CsBaSb (P63/mmc), temperature: 300 by r²SCAN → r2SCAN-BTE phonon thermal conductivity at 300 K, maximised over all directions 0.75 W m-1 K-1, isotopically pure average lattice thermal conductivity at 300 K (r2SCAN, BTE) 0.73 W m-1 K-1, four-phonon scattering fraction for heat-carrying modes at 300 K from the Boltzmann transport equation with r2SCAN 16.0 %, thermal-conductivity-weighted median phonon mean free path at 300 K from r2SCAN BTE calculations 7.7 nm, lattice thermal conductivity κa at 300 K from r2SCAN BTE calculations 0.73 W m-1 K-1, b-axis lattice thermal conductivity at 300 K from the Boltzmann transport equation with r2SCAN 0.73 W m-1 K-1
Mn3Ga (No. 225) by r²SCAN → free-carrier plasma frequency 4.50 eV, root-mean-square Fermi velocity 4.44 ×10⁵ m/s, ρλ 11.2 ×10⁻¹⁶ Ω m², degree of spin polarization of the current 3 %
Ca2Cu5Ga4 (No. 69) by r²SCAN → hyperbolic spectral bandwidth Δ(ħω) 0.00 eV, average interband ε₂ between 800 and 2500 nm 49
Be2CoF6 (No. 15) by r²SCAN+U → principal EFG component Vzz at the Be site 0.20 ×10²¹ V/m², EFG asymmetry parameter η at the Be site 0.75, modulus of the beryllium nuclear quadrupole coupling e²Qq/h 0.262 MHz, highest-frequency Be NQR line 0.143 MHz, principal EFG component Vzz at the Co site -8.71 ×10²¹ V/m², EFG asymmetry parameter η at the Co site 0.59
Ba2Cu2ZrS5 (C2/m) by r²SCAN → 5p orbital population per Ba atom (occupied states) 6.0, barycentre of the filled part of the Ba 5p band referenced to the valence band edge Ev -13.06 eV, 3d orbital population per Cu atom (occupied states) 9.7, barycentre of the filled part of the Cu 3d band referenced to the valence band edge Ev -2.24 eV, 4d orbital population per Zr atom (occupied states) 2.7, 3p orbital population per S atom (occupied states) 5.1
Cd2Be2S3Se (No. 38), at 7.5 GPa by TASK → theoretical minimum direct band gap 3.134 eV
Ba2AgGa (P21/m) by r²SCAN → shear elastic modulus 9.4 GPa, Young's modulus 25.0 GPa, Poisson's ratio ν 0.33, ρ 5.27 g/cm3, bulk modulus under hydrostatic loading 25.0 GPa, universal anisotropic index 0.87
BaLaCuCmO5 (Cmmm) by r²SCAN+U → magnitude of ms(Cu) with SOC 0.61 Bohr magnetons, size of the spin moment μS per curium atom with spin-orbit interaction included 6.15 Bohr magnetons
Pm-3m BaZrO3(110) on P42/nmc HfO2(100) by r²SCAN+rVV10 with HSE06 band edges → valence band offset of BaZrO3 with respect to HfO2 0.140 eV, conduction band offset of BaZrO3 with respect to HfO2 -1.49 eV
Ta7Fe3B8 (No. 191) by r²SCAN → theoretical band gap 0.00 eV; vs experiment: band gap 0 eV (metallic, no gap)
La6MnBr10 (P-1) by r²SCAN+rVV10 → magnetic moment per atom 0.00 μB/atom
Pbam PbZrO3(001) on Pnnm FeSe2(101) by r²SCAN+rVV10 → work of separation (WoS) 0.69 J m-2, smallest cross-interface atomic separation 2.78 Å, interfacial dipole 0.15 eV